r²SCAN run on Au7ScZn5 (Imm2) finished: atomic volume = 17 Å3/atom
r²SCAN run on Mn4Ti5V (P4/mmm) finished: atomic volume = 15 Å3/atom
DFT-LDA run on HfCuSn (F-43m) finished: atomic volume = 18 Å3/atom
GGA-PBEsol run on BLiSe2 (I-42d) finished: atomic volume = 17 Å3/atom
PET-OMAD-S (machine-learned potential) run on CdHgS2 (R3m) finished: atomic volume = 25 Å3/atom
HSE06+D3 run on tetradymite-type Sb2SeTe2 (R-3m) finished: atomic volume = 30 Å3/atom [measured: volume 30.32 Å³/atom (302 K, diffraction)]
HSE run on ZnSO4 (P212121) finished: atomic volume = 12 Å3/atom [measured: ZnSO4 (Pnma): volume 11.55 Å³/atom (diffraction)]
r²SCAN run on La5Zn2Sn5 (C2/m) finished: atomic volume = 29 Å3/atom
GGA-PBEsol run on In2Te (Cmcm), at 2 GPa finished: atomic volume = 28 Å3/atom
MACE-MPA-0 (machine-learned potential) run on GePtZr (F-43m) finished: atomic volume = 20 Å3/atom [measured: GePtZr (Pnma): volume 16.91 Å³/atom (295 K, diffraction)]
r²SCAN run on Lu3CuO5 (P21/m) finished: atomic volume = 14 Å3/atom
HSE run on AlTi2 (I4/mmm) finished: atomic volume = 16 Å3/atom
GFN1-xTB (tight binding) run on CrNb6 (C2/m), +3% (010) biaxial strain finished: atomic volume = 18 Å3/atom
SevenNet-l3i5 (machine-learned potential) run on TaRhPt2 (P4/mmm) finished: atomic volume = 16 Å3/atom
HSE run on Cs3CuF6 (P-1) finished: atomic volume = 21 Å3/atom
r²SCAN+rVV10 run on VPS3 (C2/m) finished: atomic volume = 19 Å3/atom